Simulation summary

| crystal | symmetry | functional | net magnetization [μB per atom] | experiment |
|---|---|---|---|---|
| sodium protactinium fluoride NaPaF₆ | P4₂/m, no. 84 | r2SCAN+rVV10 | 0.00 | - |
| BiInSe3 | R3m | r2SCAN+rVV10 | 0.00 | - |
| Fe₄O₄(P₂O₇) | C2, no. 5 | PBE | 0.00 | - |
| NH₄F | P4̄3m, no. 215 | rev-vdW-DF2 | 0.00 | - |
| Ga₃(AsO₄)(PO₄)₂ | I4̄, no. 82 | r2SCAN | 0.00 | - |
| nickel manganese iodide NiMn₂I₂ | P3̄m1, no. 164 | r2SCAN+rVV10 | 0.00 | - |
| BaBeSiO₄ | R3, no. 146 | r2SCAN | 0.00 | - |
| CePdGa6 | P4/mmm | PBE | 0.00 | saturation moment per atom 0.1375 μB (layered tetragonal, single crystal, in a saturating field, 2 K, SQUID magnetization) |
| Mo2P3 | Cmc21 | r2SCAN | 0.00 | - |
| Fe2(SO4)3 | R-3 | r2SCAN | 0.00 | - |
| RbTaB₆O₁₂ | R3̄c, no. 167 | r2SCAN | 0.00 | - |
| LiBe2F5 | C2 | r2SCAN+rVV10 | 0.00 | - |
| copper magnesium aluminum selenide CuMg₂AlSe₄ | Pmn2₁, no. 31 | r2SCAN+rVV10 | 0.00 | - |
| magnesium iron germanide MgFe₆Ge₆ | P6/mmm, no. 191 | r2SCAN | 0.00 | - |
| KLiWO4 | P63 | r2SCAN | 0.00 | - |
| magnesium lead arsenide Mg₂PbAs₂ | P3̄m1, no. 164 | r2SCAN+rVV10 | 0.00 | - |